Computed values

## NaBiS2 [R-3m]
DFT (PBEsol) results
lowest zone-centre optic mode frequency (negative when imaginary): 92.33 cm⁻¹
mean linear expansion coefficient α at 300 K: 20.60 ×10⁻⁶ K⁻¹
α$_{⊥c}$(300 K): 17.90 ×10⁻⁶ K⁻¹
linear expansion coefficient α$_{∥c}$ at 300 K: 25.99 ×10⁻⁶ K⁻¹
macroscopic Grüneisen parameter at 300 K: 1.584
molar heat capacity at constant pressure and 300 K: 97.80 J/(mol K)

## hcp Mg
DFT (PBEsol) results
lowest zone-centre optic mode frequency (negative when imaginary): 131.6 cm⁻¹
mean linear expansion coefficient α at 300 K: 22.66 ×10⁻⁶ K⁻¹
α$_{⊥c}$(300 K): 23.43 ×10⁻⁶ K⁻¹
linear expansion coefficient α$_{∥c}$ at 300 K: 21.11 ×10⁻⁶ K⁻¹
macroscopic Grüneisen parameter at 300 K: 1.477
molar heat capacity at constant pressure and 300 K: 24.47 J/(mol K)
measured: linear thermal expansion coefficient 26 10⁻⁶/K (hexagonal), linear thermal expansion coefficient 27.1 10⁻⁶/K (in the basal plane, 293 K), linear thermal expansion coefficient 26 10⁻⁶/K (along c, 293 K), Grüneisen parameter 1.51 (expansion), heat capacity 25 J/(mol K) (hcp)

## half-Heusler LiZnN
PET-OMAD-S (machine-learned potential) results
lowest zone-centre optic mode frequency (negative when imaginary): 342.2 cm⁻¹
mean linear expansion coefficient α at 300 K: 13.89 ×10⁻⁶ K⁻¹
macroscopic Grüneisen parameter at 300 K: 1.539
molar heat capacity at constant pressure and 300 K: 58.44 J/(mol K)
entropy at 298.15 K: 54.03 J/(mol K)

## trigonal CdHgZnTe$_{3}$ [P3m1]
DFT (PBEsol) results
lowest zone-centre optic mode frequency (negative when imaginary): 20.98 cm⁻¹
mean linear expansion coefficient α at 300 K: 5.764 ×10⁻⁶ K⁻¹
macroscopic Grüneisen parameter at 300 K: 0.603
molar heat capacity at constant pressure and 300 K: 146.40 J/(mol K)
entropy at 298.15 K: 285.36 J/(mol K)

## wurtzite CdS [P6$_{3}$mc]
DFT (PBEsol) results
lowest zone-centre optic mode frequency (negative when imaginary): 44.15 cm⁻¹
mean linear expansion coefficient α at 300 K: 3.583 ×10⁻⁶ K⁻¹
macroscopic Grüneisen parameter at 300 K: 0.426
molar heat capacity at constant pressure and 300 K: 46.36 J/(mol K)
entropy at 298.15 K: 72.84 J/(mol K)
measured: linear thermal expansion coefficient 4 10⁻⁶/K (wurtzite), Grüneisen parameter -0.8 (wurtzite, low-temperature limit, from thermal expansion), heat capacity 47.6 J/(mol K) (300 K), standard entropy 72.2 J/(mol K) (greenockite, 298.15 K)

## defect chalcopyrite ZnAl$_{2}$Se$_{4}$
PET-OMAD-S (machine-learned potential) results
lowest zone-centre optic mode frequency (negative when imaginary): 78.94 cm⁻¹
mean linear expansion coefficient α at 300 K: 9.273 ×10⁻⁶ K⁻¹
macroscopic Grüneisen parameter at 300 K: 0.711
molar heat capacity at constant pressure and 300 K: 160.79 J/(mol K)
entropy at 298.15 K: 231.56 J/(mol K)

## hexagonal NbAs [P$\bar{6}$m2]
PET-OMAD-S (machine-learned potential) results
lowest zone-centre optic mode frequency (negative when imaginary): 261.2 cm⁻¹
mean linear expansion coefficient α at 300 K: 8.625 ×10⁻⁶ K⁻¹
macroscopic Grüneisen parameter at 300 K: 1.677
molar heat capacity at constant pressure and 300 K: 46.64 J/(mol K)
entropy at 298.15 K: 56.82 J/(mol K)
measured: NbAs (Weyl semimetal phase, I41md): heat capacity 46.08 J/(mol K) (single crystal, 300 K, thermal relaxation calorimetry)

## tetragonal GaAl$_{3}$N$_{4}$ [P$\bar{4}$m2]
DFT (PBEsol) results
lowest zone-centre optic mode frequency (negative when imaginary): 181.6 cm⁻¹
mean linear expansion coefficient α at 300 K: 3.279 ×10⁻⁶ K⁻¹
macroscopic Grüneisen parameter at 300 K: 0.792
molar heat capacity at constant pressure and 300 K: 127.44 J/(mol K)
entropy at 298.15 K: 94.64 J/(mol K)

## trigonal B$_{2}$NP [P3m1]
PET-OMAD-S (machine-learned potential) results
lowest zone-centre optic mode frequency (negative when imaginary): 269.8 cm⁻¹
mean linear expansion coefficient α at 300 K: 4.369 ×10⁻⁶ K⁻¹
α$_{⊥c}$(300 K): 5.309 ×10⁻⁶ K⁻¹
linear expansion coefficient α$_{∥c}$ at 300 K: 2.490 ×10⁻⁶ K⁻¹
macroscopic Grüneisen parameter at 300 K: 1.073
molar heat capacity at constant pressure and 300 K: 53.88 J/(mol K)

## CaF2 [Fm-3m]
PET-OMAD-S (machine-learned potential) results
lowest zone-centre optic mode frequency (negative when imaginary): 250.1 cm⁻¹
mean linear expansion coefficient α at 300 K: 19.36 ×10⁻⁶ K⁻¹
macroscopic Grüneisen parameter at 300 K: 1.767
molar heat capacity at constant pressure and 300 K: 67.83 J/(mol K)
entropy at 298.15 K: 69.48 J/(mol K)
measured: linear thermal expansion coefficient 18.7 10⁻⁶/K, Grüneisen parameter 1.9 (298 K, from thermal expansion, thermal and elastic data), heat capacity 67.03 J/(mol K), standard entropy 68.5 J/(mol K) (298 K)

## antifluorite Mg$_{2}$Ge
DFT (PBEsol) results
lowest zone-centre optic mode frequency (negative when imaginary): 217.4 cm⁻¹
mean linear expansion coefficient α at 300 K: 15.39 ×10⁻⁶ K⁻¹
macroscopic Grüneisen parameter at 300 K: 1.373
molar heat capacity at constant pressure and 300 K: 70.65 J/(mol K)
entropy at 298.15 K: 88.83 J/(mol K)
measured: linear thermal expansion coefficient 15 10⁻⁶/K (300 K, quoted from Chung et al.), Grüneisen parameter 1.38 (high-temperature value, thermal expansion), heat capacity 16.62 cal/(mol K) (298 K), standard entropy 86.7 J/(mol K) (298 K)

## cubic YPb$_{3}$ [Pm$\bar{3}$m]
PET-OMAD-S (machine-learned potential) results
lowest zone-centre optic mode frequency (negative when imaginary): 65.86 cm⁻¹
mean linear expansion coefficient α at 300 K: 20.99 ×10⁻⁶ K⁻¹
macroscopic Grüneisen parameter at 300 K: 2.278
molar heat capacity at constant pressure and 300 K: 103.00 J/(mol K)
entropy at 298.15 K: 216.88 J/(mol K)

## trigonal SrCd$_{2}$Sb$_{2}$ [P$\bar{3}$m1]
PET-OMAD-S (machine-learned potential) results
lowest zone-centre optic mode frequency (negative when imaginary): 42.65 cm⁻¹
mean linear expansion coefficient α at 300 K: 17.27 ×10⁻⁶ K⁻¹
macroscopic Grüneisen parameter at 300 K: 1.530
molar heat capacity at constant pressure and 300 K: 125.10 J/(mol K)
entropy at 298.15 K: 242.40 J/(mol K)

## cubic ZrPtSi [F$\bar{4}$3m]
DFT-LDA results
lowest zone-centre optic mode frequency (negative when imaginary): 217.7 cm⁻¹
mean linear expansion coefficient α at 300 K: 6.127 ×10⁻⁶ K⁻¹
macroscopic Grüneisen parameter at 300 K: 1.573
molar heat capacity at constant pressure and 300 K: 68.97 J/(mol K)
entropy at 298.15 K: 87.39 J/(mol K)

## C40 CrSi$_{2}$
DFT (PBEsol) results
lowest zone-centre optic mode frequency (negative when imaginary): 205.2 cm⁻¹
mean linear expansion coefficient α at 300 K: 7.534 ×10⁻⁶ K⁻¹
α$_{⊥c}$(300 K): 8.136 ×10⁻⁶ K⁻¹
linear expansion coefficient α$_{∥c}$ at 300 K: 6.331 ×10⁻⁶ K⁻¹
macroscopic Grüneisen parameter at 300 K: 1.646
molar heat capacity at constant pressure and 300 K: 61.38 J/(mol K)
measured: linear thermal expansion coefficient 12.9 10⁻⁶/K, linear thermal expansion coefficient 14.58 10⁻⁶/K (in the basal plane, 295 to 800 K, powder X-ray diffraction), linear thermal expansion coefficient 7.4 10⁻⁶/K (along c, 293 to 873 K), Grüneisen parameter 2 (295 K, approximate), heat capacity 63.75 J/(mol K) (300 K)

## AlB2-type LuB$_{2}$
DFT (PBEsol) results
lowest zone-centre optic mode frequency (negative when imaginary): 362.4 cm⁻¹
mean linear expansion coefficient α at 300 K: 6.029 ×10⁻⁶ K⁻¹
α$_{⊥c}$(300 K): 5.064 ×10⁻⁶ K⁻¹
linear expansion coefficient α$_{∥c}$ at 300 K: 7.960 ×10⁻⁶ K⁻¹
macroscopic Grüneisen parameter at 300 K: 1.261
molar heat capacity at constant pressure and 300 K: 53.40 J/(mol K)